First-principles data

## hexagonal GeS (#186), atomically thin sheet, 2 ML
rev-vdW-DF2 results
remark: doubtful
surface IP: 6.39 eV
observed: GeS (orthorhombic layered, Pnma): surface ionisation energy 5.74 eV (XPS)

## kappa-AlF3
r²SCAN results
bandgap pressure coefficient α_P: 56.5 meV/GPa
calculated ∂E_g/∂(ln V): -6.75 eV
calculated change in the smallest direct energy gap per unit volumetric strain: -6.25 eV
bulk modulus: 119 GPa
observed: AlF3 (R-3c): bulk modulus 53.06 GPa (powder, 295 K, diamond-anvil X-ray diffraction)

## Dy2Te5O13 (P-1)
r2SCAN+rVV10 results
formation energy from the elements: -1.93 eV atom⁻¹

## tetragonal AlCuGeTe4 (#82)
r2SCAN+SOC results
remark: The undoped crystal's own electrons and holes change the coefficient by 10 μV/K or more up to 10¹⁸ per cm³ at 300 K, up to 10¹⁹ at 600 K and up to 10²⁰ at 900 K, and the second set's often at heavier doping and lower temperature too. Those values hang on the gap, and on giving electrons and holes the same relaxation time. r2SCAN usually makes a gap too narrow. HSE06 gives these bands a gap of 0.56 eV
Seebeck coefficient at zero doping and T = 300 K: 28 μV/K
Seebeck coefficient at zero doping and T = 600 K: 10 μV/K
Seebeck coefficient at zero doping and T = 900 K: 20 μV/K

## Ru2CoNiAl4 (P4mm)
PET-OMat-S (machine-learned potential) results
G_Hill: 95.56 GPa
aggregate Young's modulus Y (VRH): 242.7 GPa
C11: 257.6 GPa
C12: 135.5 GPa
C13: 125.3 GPa
C33: 297.2 GPa

## orthorhombic La-Pd-Ag compound La3PdAg2 (#65)
r²SCAN results
remark: metallic, and in good metals electrons carry most of the heat
B/G: 4.11
longitudinal sound velocity: 3.22 km/s
S-wave velocity V_S: 1.38 km/s
mean sound velocity v_m: 1.56 km/s
Debye temperature: 156 K
κ_L,min: 0.37 W/m·K

## monoclinic Bi3SbTe6 (#11), C_i defect
r2SCAN+rVV10, against HSE06's band edges results
donor ionisation energy (E_C − E_D): 0.41 eV
deepest defect transition level, from the nearer of the VBM and CBM: 0.44 eV

## orthorhombic mercury phosphide (HgP2) (#33), uniaxially strained by +1.5% along [001], zero transverse strain
r²SCAN results
⟨d_NN⟩: 2.295 Å
minimum first-shell distance around P: 2.182 Å
longest P–X distance (X = first-shell neighbor): 2.579 Å

## Tl2PdCl6 (Fm-3m), at 300 K
r2SCAN+rVV10 results
cubic anharmonic force as a percentage of the harmonic force at classical thermal displacements: 18
percent of heat-carrying phonon scattering due to four-phonon processes: 30
percentage of lattice thermal conductivity from wave-like tunnelling: 18

## orthorhombic cesium americium niobium oxide (Cs2AmNb2O7) (#63)
r²SCAN results
g(E_F): 0.25 per eV per atom

## ZrSi2 (P6222)
HSE06 results
formation energy from the elements: -0.55 eV atom⁻¹
observed: ZrSi2 (C49, Cmcm): formation enthalpy -159 kJ/mol (298 K)

## SrBi2Nb2O9 (Cmc21), O vacancy, site 4a at 0 0.3 0.46, in the growth that favours it most
r2SCAN with HSE06 band edges results
remark: further charges may be stable
formation energy (charge +2, Fermi level at VBM): -3.92 eV

## tetragonal Ca-Mg-Au compound CaMg3Au4 (#123)
LDA results
remark: doubtful: it includes the strain energy of another functional's geometry
formation energy from the elements: -0.64 eV atom⁻¹

## tetragonal cadmium gold fluoride (CdAu2F8) (#124), for T = 300 K
r²SCAN results
frequency ω at which the normalized cumulative κ_L reaches 50%: 31 cm-1
frequency ω at which the normalized cumulative κ_L reaches 90%: 116 cm-1

## tetragonal Au2KPO4 (#121)
HSE06 results
remark: doubtful
calculated lowest direct bandgap: 1.835 eV

## trigonal Mg-Rh-Au compound Mg6RhAu2 (#164)
r²SCAN results
resistivity–mean free path product along the worst axis: 13.1 ×10⁻¹⁶ Ω m²

## hexagonal ScHCl2 (#194)
r2SCAN+rVV10 results
magnitude of the H quadrupole coupling constant: 0.043 MHz
highest-frequency H NQR line: 0.032 MHz
EFG tensor eigenvalue V_zz for Cl: 1.65 ×10²¹ V/m²
asymmetry parameter of the electric field gradient at Cl: 0.00
magnitude of the Cl quadrupole coupling constant: 3.26 MHz
highest-frequency Cl NQR line: 1.63 MHz

## rhombohedral Mg-Hf-Zr-Rh compound MgHf2ZrRh4 (#166)
r²SCAN results
remark: elastically unstable
second-order elastic constant C11: 229 GPa
second-order elastic constant C12: 159 GPa
second-order elastic constant C13: 127 GPa
second-order elastic constant C33: 264 GPa
second-order elastic constant C44: 3.4 GPa
second-order elastic constant C14: -36.6 GPa

## trigonal MgCl2(0001) on top of cubic AlP(110)
r2SCAN+rVV10 with HSE06 band edges results
valence band offset E_v(film) − E_v(substrate): -2.74 eV
conduction band offset E_c(film) − E_c(substrate): 2.00 eV

## tetragonal barium strontium tungsten oxide (Ba2SrWO6) (#87)
r²SCAN results
electron effective mass in the ab plane: 1.1 mₑ
conduction-band effective mass along c: 0.64 mₑ

## gallium nitride (GaN), N_Ga defect
r2SCAN with HSE06 band edges results
ZPL (h⁺ capture at q = 0): 1.94 eV
reorganization energy for hole capture by the q = 0 defect: 0.50 eV
mean phonon energy ħω for hole capture at q = 0: 60 meV
lower-bound estimate of the Huang–Rhys parameter S for hole trapping in charge state 0: 8.4
classical barrier for nonradiative hole capture in charge state 0: 1.04 eV
vertical emission energy for radiative hole capture by the 0 state: 1.44 eV

## C15b Laves phase SnCu4Mg, (111)-oriented surface, terminated by a half-occupied layer of Sn, with 3 Cu beneath
r²SCAN results
vacuum work function: 4.73 eV

## La3Ta2N5Se2 (I4/mmm)
r2SCAN+SOC results
remark: The undoped crystal's own electrons and holes change the coefficient by 10 μV/K or more up to 10¹⁹ per cm³ at 600 K and up to 10²⁰ at 900 K, and the second set's often at heavier doping and lower temperature too. Those values, of which some even have their sign reversed, hang on the gap, and on giving electrons and holes the same relaxation time. r2SCAN usually makes a gap too narrow. HSE06 gives these bands a gap of 0.72 eV
relaxation-time-normalized electrical conductivity of the undoped crystal at room temperature: 0.0037 ×10¹⁸ per Ω m s
relaxation-time-normalized electrical conductivity of the undoped crystal at 600 K: 0.21 ×10¹⁸ per Ω m s
relaxation-time-normalized electrical conductivity of the undoped crystal at 900 K: 0.99 ×10¹⁸ per Ω m s

## trigonal gallium aluminum phosphide (GaAl2P3) (#156), carriers: electrons, per-atom: 0.1
r²SCAN results
r2SCAN superconducting transition temperature at a doping of 0.1 electrons per atom: 0.8 K
r2SCAN-based critical temperature for superconductivity in anisotropic theory under n-type doping of 0.1 electrons per atom: 1.0 K
electron-phonon coupling strength calculated with r2SCAN for 0.1 added electrons per atom: 0.41
logarithmic average phonon frequency ω_log at a doping of 0.1 electrons per atom in r2SCAN: 19.7 meV

## orthorhombic Ta-Co-Ni-Rh compound TaCoNiRh (#47)
r²SCAN results
Ta-site μ_spin magnitude (incl. SOC): 0.19 μ_B
Co-site μ_spin magnitude (incl. SOC): 1.01 μ_B
Ni-site μ_spin magnitude (incl. SOC): 0.20 μ_B
net spin moment with SOC: 0.89 μB per formula unit

## monoclinic AuNa4HCl2 (#10)
HSE06 results
ρ_calc: 3.308 g/cc
⟨d_NN⟩: 2.784 Å
cell parameter a: 6.958 Å
unit-cell parameter b: 3.950 Å
unit-cell edge length c: 6.966 Å
lattice parameter β (conventional cell): 108.9 deg

## triclinic Ag-Al compound Ag5Al3 (#1)
r²SCAN results
Ag-4d N(E_F) per eV per Ag atom: 0.041
Al-3p N(E_F) per eV per Al atom: 0.30

## cubic lithium scandium iridium antimonide (LiScIrSb) (#216)
r2SCAN+D3(BJ)-ATM results
hole effective mass (harmonic mean over directions): 0.302 mₑ

## V12Pt3Ga (Pmmm)
r²SCAN results
resistivity–mean free path product along the worst axis: 30.3 ×10⁻¹⁶ Ω m²

## tetragonal silver cadmium aluminum sulfide (AgCd2AlS4) (#121)
r²SCAN results
remark: signs depend on the cell's orientation
ionic contribution to the clamped EO tensor element r41: 1.56 pm/V
ionic contribution to the clamped EO tensor element r63: 1.28 pm/V

## orthorhombic FeAs2S4 (#62)
PBEsol+U, on the structure from r2SCAN, of the electrons alone, at long wavelengths results
Δn: 0.924
n: 3.340

## tetragonal Ba-Mg-In compound BaMg6In2 (#123)
r²SCAN results
ε″ (interband, 3 eV): 9.4
ε″ (interband, 5 eV): 1.8